DFT results

Calculations on mobile electrons in Sr₃SiO₅ [P4/ncc, no. 130] with r2SCAN + SOC yield a Seebeck coefficient at 300 K (doping 1e+18 per cm³) of -382 μV/K, a Seebeck coefficient at 300 K (doping 1e+19 per cm³) of -194 μV/K, a Seebeck coefficient at 300 K (doping 1e+20 per cm³) of -60 μV/K and a Seebeck coefficient at 300 K (doping 1e+21 per cm³) of -42 μV/K. Calculations on Cd₅SSeTe₃ [R3m, no. 160] (+1.6% uniaxial strain parallel to [0001]) with PET-OMAD-S (machine-learned potential) yield an energy relative to the unstrained cell of 1.386 meV/atom and a uniaxial stress, positive in tension of 0.903 GPa. With r2SCAN, we obtain for InPt₂SrGe [P2₁/m, no. 11] a colour CIELAB (L*) of 82, a colour CIELAB (a*) of -6, a colour CIELAB (b*) of 10 and a colour CIELAB (C*) of 12. Calculations on cubic GeSe with rVV10 (remark: doubtful) yield a volume of 24 Å³/atom. As measured, GeSe (Pnma) has a volume of 22.57 Å³/atom (diffraction). With r2SCAN + SOC, we obtain for ZrCrTe₄ [P2/m, no. 10] a spin magnetisation of 0.18 T. Calculations on Mo₂Sc₄C₃S₃ [C2/c, no. 15] with r2SCAN yield a states at the Fermi level per eV per atom of its element (Sc 3d) of 0.11, a states at the Fermi level per eV per atom of its element (Mo 4d) of 0.18, a states at the Fermi level per eV per atom of its element (C 2p) of 0.037 and a states at the Fermi level per eV per atom of its element (S 3p) of 0.013. Calculations on the 121Sb Mössbauer spectrum of YScSb [I4/mmm] with r2SCAN+rVV10 yield an isomer shift against InSb (Sb) of 2.05 mm/s, a quadrupole coupling (Sb) of -0.76 mm/s, a field gradient Vzz (Sb) of 1.73 ×10²¹ V/m² and a field gradient's asymmetry (Sb) of 0.00. With r2SCAN, we obtain for Ir₄WMo₃Zr₄Hf₄ [P-43m, no. 215] (under biaxial strain of +1.5% in the (001) plane) a density of 13.34 g/cm³, a mean distance to the nearest neighbour of 2.860 Å, a shortest distance from Mo to its first shell of neighbours of 2.860 Å, a longest distance from Mo to its first shell of neighbours of 2.862 Å and a strain normal to the (001) plane of -1.010 %.